Calculated properties

Formula, Symmetry, System, Functional, Result, experiment
Ag₂SiS₃, No. 36, -, r²SCAN with spin–orbit coupling, relaxation-time-normalized electrical conductivity of the undoped crystal at 900 K 0.00017 ×10¹⁸ per Ω m s, -
YPd, Cmcm, "(110) surface, ending in Y over Pd", r2SCAN meta-GGA, isotropic part of the surface stress tensor (positive for tension) 1.5 N/m, -
BeMgSi₂As₄, No. 82, -, r2SCAN meta-GGA, Mg RMS displacement per axis at 298 K 0.103 Å; Be RMS displacement per axis at 298 K 0.102 Å; Si RMS displacement per axis at 298 K 0.084 Å; As RMS displacement per axis at 298 K 0.085 Å, -
OsSi4As4, P1, -, r2SCAN meta-GGA, formation energy relative to the convex hull 36 meV per atom; atomization energy per atom 4.45 eV atom⁻¹; density ρ 5.89 g cm⁻³; formation energy with SOC -0.193 eV atom⁻¹, -
potassium silver neptunium sulfide KAgNpS₃, No. 63, -, r2SCAN meta-GGA, ratio of bulk to shear moduli (K/G) 1.73; longitudinal speed of sound 3.33 km/s; shear sound velocity 1.90 km/s; mean sound velocity vm 2.12 km/s; characteristic Debye temperature Θ 215 K; theoretical minimum κL 0.46 W/m-K, -
strontium titanium oxide SrTiO₃, No. 11, -, DFT (PBEsol), calculated lowest direct bandgap 4.126 eV, "SrTiO3 (perovskite, Pm-3m): smallest direct gap 3.75 eV (ellipsometry)"
manganese gallium silicide Mn₅Ga₂Si, No. 139, -, r²SCAN with spin–orbit coupling, magnetocrystalline anisotropy constant 1.73 MJ/m³; E_MCA 0.22 meV per magnetic atom; magnetic anisotropy field HK 5.7 T; dimensionless magnetic hardness (κ) 1.93; upper bound on (BH)_max 116 kJ/m³; spin-only saturation magnetization μ₀M_s 0.76 T, -
Ta2Se3, P21/m, -, r²SCAN+rVV10, bulk modulus K 86 GPa, -
rubidium potassium sodium iodide RbK₂NaI₄, No. 10, -, r²SCAN+rVV10 shifted to the HSE06 gap, refractive index extrapolated to infinite wavelength 1.74; high-frequency dielectric constant ε∞ 3.04; index of refraction at 589 nm 1.79; static electronic birefringence 0.002; 589 nm birefringence 0.002; Abbe number (νd) 26, -
barium tin phosphide Ba₃SnP₃, No. 14, "O substitutional on P, Wyckoff site 4e at 0.34, 0.03, 0.08, growth conditions giving the lowest defect formation energy", r²SCAN+rVV10 with HSE06 band edges, E_form at the VBM (q = +1) 1.01 eV; E_form at the VBM (q = -1) 2.19 eV, -
C₁₆H₁₄N₂OS₂, No. 5, -, r²SCAN+rVV10, density-of-states mass of conduction electrons 7.4 m_e; effective conduction band density of states (300 K) 5.1e+20 cm^-3; energy offset of the second conduction band from the first 0.00 eV; effective mass of a hole (m*h) 31 m_e; density-of-states mass md* for holes 11 m_e; NV (300 K) 8.6e+20 cm^-3, -
Sc2AlIn, Fm-3m, -, HSE06 hybrid DFT, mean density of states in a window of roughly ±0.2 eV centred on EF 0.386 states/eV per atom; ⟨vF⟩ 4.162 10⁵ m/s, -
cesium silver bromide CsAg₃Br₄, No. 221, -, PET-OMAD-S (machine-learned potential), polycrystalline shear modulus in the Voigt-Reuss-Hill approximation 7.42 GPa; VRH Young's modulus 20.43 GPa; ω_max(Γ) of the simulation cell 206.1 cm-1; Voigt-Reuss-Hill Poisson ratio ν_VRH 0.377; longitudinal sound velocity vl (polycrystalline) 2.606 km/s; polycrystalline shear wave velocity 1.159 km/s, -
alpha-Li₃BO₃, -, -, r2SCAN meta-GGA, highest phonon frequency ω_max 1403 cm-1; highest zone-center longitudinal optical phonon frequency 1403 cm-1; phonon band centre 521 cm-1; Debye temperature ΘD based on the mean phonon frequency ⟨ω⟩ 999 K; largest phonon band gap 270 cm-1; zero-point energy (ZPE) 96.8 meV per atom, -
C₉H₁₃ClO₄, No. 4, -, r²SCAN+rVV10, Vzz(Cl) 33.5 ×10²¹ V/m²; EFG asymmetry (Cl) 0.04; magnitude of the Cl quadrupole coupling constant 66.2 MHz; maximum chlorine nuclear quadrupole resonance (NQR) frequency 33.1 MHz, -
sodium copper protactinium sulfide NaCuPaS₃, No. 63, -, r²SCAN shifted to the HSE06 gap, refractive index extrapolated to infinite wavelength 2.36; high-frequency dielectric constant ε∞ 5.56; index of refraction at 589 nm 2.56; static electronic birefringence 0.244; 589 nm birefringence 0.361; direct absorption onset at α = 1 μm⁻¹ 2.14 eV, -